Computed values

| Formula | Symmetry | System | Functional | Remark | Result | experimental value |
|---|---|---|---|---|---|---|
| Cu2CoSnSe4 | I-4 | - | r²SCAN | - | energy above the convex hull 0.0 meV per atom; cohesive energy Ec 3.59 eV atom⁻¹; calculated density 5.70 g/cm^3; formation enthalpy with spin-orbit coupling -0.352 eV atom⁻¹ | Cu2CoSnSe4 (tetragonal, I-42m): density = 5.6699 g/cm³ (X-ray density) |
| Al2Ca2MnO13Si3 | #11 | - | r2SCAN+U | - | electron DOS effective mass 11 mₑ; 300 K effective density of conduction-band states NC 9.2e+20 cm^-3; separation between the lowest conduction band and the next one of the same spin 0.02 eV; spin splitting between the conduction band edges 0.53 eV; hole eff. mass 19 mₑ; mh* (DOS) 17 mₑ | - |
| PbO(100) covered by In(110), fit 2 | - | - | r2SCAN+rVV10 | this method failed a lab check: work of separation | work of separation per unit area 0.404 J/m2 | - |
| hexagonal MoTe2(0001) with a RbTbSe2(10-14) overlayer | - | - | r2SCAN+rVV10 with HSE06 band edges | 4f levels left out | band offset VBM(RbTbSe2) − VBM(MoTe2) -0.0579 eV; band offset CBM(RbTbSe2) − CBM(MoTe2) 1.27 eV | - |
| Pb4(CO3)Cl6·H2O | #11 | - | r2SCAN+rVV10 | - | energy above the convex hull 0.0 meV per atom; cohesive energy Ec 4.02 eV atom⁻¹; calculated density 5.89 g/cm^3; formation enthalpy with spin-orbit coupling -1.345 eV atom⁻¹ | density = 5.77 g/cm³ (barstowite, X-ray cell) |
| Fe3Ge2Sc | #191 | - | r²SCAN | - | principal EFG component Vzz at the Sc site 0.27 ×10²¹ V/m²; EFG asymmetry parameter η at the Sc site 0.00; absolute value of the nuclear quadrupole coupling constant of scandium 1.45 MHz; highest nuclear quadrupole resonance frequency of scandium 0.312 MHz; principal EFG component Vzz at the Fe site -2.43 ×10²¹ V/m²; EFG asymmetry parameter η at the Fe site 0.99 | - |
| amorphous Ta2O5–Al2O3 (74 mol% Ta2O5, 26 mol% Al2O3) | - | - | r²SCAN | a learned potential made the glass | DC dielectric constant 14.085 | - |
| La4SSe2Sn | #74 | - | r2SCAN+rVV10 | - | principal EFG component Vzz at the Sn site -0.77 ×10²¹ V/m²; EFG asymmetry parameter η at the Sn site 0.05; principal EFG component Vzz at the S site -1.09 ×10²¹ V/m²; EFG asymmetry parameter η at the S site 0.58; absolute value of the nuclear quadrupole coupling constant of sulfur 1.84 MHz; highest nuclear quadrupole resonance frequency of sulfur 0.969 MHz | - |
| Cl3N2PSr6 | #12 | - | r2SCAN+rVV10 shifted to the HSE06 gap | - | long-wavelength limit of the optical refractive index n∞ 2.14; electronic dielectric constant 4.56; refractive index at a wavelength of 589 nm 2.29; birefringence in the long-wavelength limit 0.021; Δn(589 nm) 0.048; direct optical absorption onset E_onset at 1 μm⁻¹ 2.70 eV | - |
| CsEu2KSb2 | #99 | - | r2SCAN+rVV10 | - | ΔE to next VB (same spin) 0.00 eV; separation of the valence-band edges of the two spin channels 1.06 eV | - |
| NbO(100) covered by Al(100) | - | - | r2SCAN+rVV10 | - | work of separation per unit area 2.95 J/m2; shortest nearest-neighbor distance across the interface 2.71 Å; contact potential across the interface 0.992 eV | - |
| Ga2Na3NiO6 | #12 | - | r2SCAN+U | - | principal EFG component Vzz at the Ni site 8.16 ×10²¹ V/m²; EFG asymmetry parameter η at the Ni site 0.22; absolute value of the nuclear quadrupole coupling constant of nickel 32.0 MHz; highest nuclear quadrupole resonance frequency of nickel 16.1 MHz; principal EFG component Vzz at the Ga site -4.10 ×10²¹ V/m²; EFG asymmetry parameter η at the Ga site 0.61 | - |
| Pd3Pt3Y2 | #47 | - | r²SCAN | - | ⟨V_Bader⟩(Y) 12.7 Å³; ⟨V_Bader⟩(Pd) 17.3 Å³; ⟨V_Bader⟩(Pt) 20.1 Å³ | - |
| Bi2MgRb2Yb | #115 | - | r2SCAN+rVV10 | - | average electron effective mass 0.44 mₑ | - |
| niobium diselenide | #190 | - | r2SCAN+rVV10 | - | V/N 23.4 Å³/atom | NbSe2 (P-6m2): volume = 21.56 Å³/atom (diffraction) |
| FrCu3S2 | P-3m1 | - | BLYP+D4+SOC | without LO-TO splitting | maximum zone-center phonon frequency (no LO-TO splitting) 418 cm^-1 | - |
| Hf3Pd3Sb4 | #220 | - | r2SCAN + spin-orbit coupling | - | spin splitting ΔEVB 6 meV; conduction-band spin splitting 0.00 meV | - |
| InLaS2 | #166 | - | r²SCAN | - | ΔEf -1.65 eV atom⁻¹ | - |
| Pd15Y4Zr | #123 | - | r²SCAN | - | ρ × λ (worst axis) 22.8 ×10⁻¹⁶ Ω m² | - |
| Ba2O3Sr | #164 | - | r²SCAN | - | one-dimensional r.m.s. amplitude of vibration of barium atoms at 0 K 0.038 Å; one-dimensional r.m.s. amplitude of vibration of strontium atoms at 0 K 0.041 Å; one-dimensional r.m.s. amplitude of vibration of oxygen atoms at 0 K 0.069 Å | - |
| S4SnZr | #11 | 2D slab, 2 layers thick | HSE06+D3 | - | energy of cleavage 0.23 J/m2 | - |
| Zr2CuAs | P21/m | - | r²SCAN | - | ħω_p (intraband, unscreened) 3.58 eV; minimum principal-axis bare plasma energy ħω_p,min 2.39 eV; lowest plasmon energy 17.33 eV; fraction of incident sunlight absorbed by an opaque specimen 52 %; visible light transmission (VLT) through a 10 nm film 30 %; bandwidth of hyperbolic dispersion 0.00 eV | - |
| BBe2F2KO3 | #155 | K-site Ba, 1 out of 4 | LDA | doubtful: it includes the strain energy of another functional's geometry | substitutional energy 0.78 eV | - |
| AlAsSeZn | #160 | holes | r2SCAN + spin-orbit coupling | - | maximum S²σ/τ at 300 K 7.6 ×10¹⁰ W/(m K² s); maximum S²σ/τ at 600 K 28 ×10¹⁰ W/(m K² s); maximum S²σ/τ at 900 K 56 ×10¹⁰ W/(m K² s) | - |
| (01-12)-oriented Mg2Ni3Rh surface | #166 | top layer 2 Ni, then Mg | r²SCAN | - | work function φ 4.33 eV | - |
| Ti3Zr | #187 | lattice fixed to that of Sc3Zr | r²SCAN | - | density of states within about 0.2 eV of the Fermi energy 1.329 states/eV per atom; ⟨vF⟩ 2.217 10⁵ m/s; free-carrier plasma energy averaged over all directions 2.841 eV; in-plane Drude plasma frequency 3.096 eV; c-axis unscreened plasma energy 2.248 eV; direction-averaged resistivity scaling figure of merit (ρ0λ) 17.01 10⁻¹⁶ Ω m² | - |
| NiCr3(SO4)6 | R3 | - | r2SCAN+U shifted to the HSE06 gap | - | computed absorption onset relative to the band gap 0.04 eV; direct optical absorption onset E_onset at 10 μm⁻¹ 1.07 eV; 589 nm absorption coefficient due to k-conserving transitions 4.8 per μm; ideal PCE at 0.5 μm absorber thickness (direct transitions only) 28.4 % | - |
| manganese(II) nitrate | #205 | - | r2SCAN+U | - | net magnetization 0.00 μB/atom | - |
| Sc5AgIn4 | P4/mmm | - | r²SCAN | - | Im ε_inter at ħω = 0.5 eV 51; Im ε_inter at ħω = 0.75 eV 37; Im ε_inter at ħω = 1 eV 32; Im ε_inter at ħω = 1.25 eV 25; Im ε_inter at ħω = 1.5 eV 19; Im ε_inter at ħω = 2 eV 16 | - |
| IrPtGe | F-43m | - | r²SCAN | - | distance between the nearest iridium and germanium atoms 2.50 Å; distance between the nearest platinum and germanium atoms 2.50 Å | - |
| Li2S3Ti | #12 | - | r²SCAN | - | C11 119 GPa; C12 30.7 GPa; C13 23.1 GPa; C22 120 GPa; C23 23.9 GPa; C33 96.6 GPa | - |
| GeO8Si3 | #9 | - | r²SCAN | - | frequency of the highest optical mode at Γ in the computed cell 1189 cm^-1; formation energy referenced to the C2/c phases of SiO2 and GeO2 6.835 meV per atom | - |